DFT results

HSE06+D3(BJ) predicts that rhombohedral InGaS₂ (space group R3m) ((0001) in-plane biaxial strain of -3%) has a calculated Eg of 2.5 eV.

r2SCAN+rVV10 predicts that Tl2InPaCl8 (space group P2/m) has a calculated Eg of 0.9 eV.

r²SCAN gives tetragonal Pd₄Zn₂GaGe (space group P4/mmm) a calculated Eg of 0.0 eV.

HSE06 gives Rb2OsI2Br4 (space group Fmmm) a calculated Eg of 1.3 eV.

HSE06 predicts that hexagonal Ba₅Pu₃O₁₂ (space group P6̄2m) has a calculated Eg of 0.0 eV.

HSE06 predicts that rhombohedral BiCuP₂Se₆ (space group R3̄) has a calculated Eg of 1.9 eV. Experimentally, BiCuP2Se6 (P-31c) has a band gap of 1.2 eV (powder, 295 K, diffuse reflectance).

r²SCAN predicts that tetragonal La₅Cu₂Zn (space group I4/mcm) has a calculated Eg of 0.0 eV.

LAK predicts that trigonal dimolybdenum boride (space group P3̄1m) has a calculated Eg of 0.0 eV. Experiment gives Mo2B (I4/mcm) a band gap of 0 eV (a metal, no gap).

r²SCAN predicts that cubic Y₄RhAl (space group F4̄3m) has a calculated Eg of 0.0 eV.

r²SCAN gives a (100)-oriented film of MgMnGe (ca. 8 Å thick) a calculated Eg of 0.0 eV.

HSE06 gives monoclinic Rb₂Li₂HfO₄ (space group C2/m) a calculated Eg of 5.4 eV.

HSE06 gives tetragonal Sr₂Cu₂ZnO₂S₂ (space group I4/mmm) a calculated Eg of 2.3 eV. In experiments on Sr2Cu2ZnO2S2 (I4/mmm), the band gap is 2.5 eV.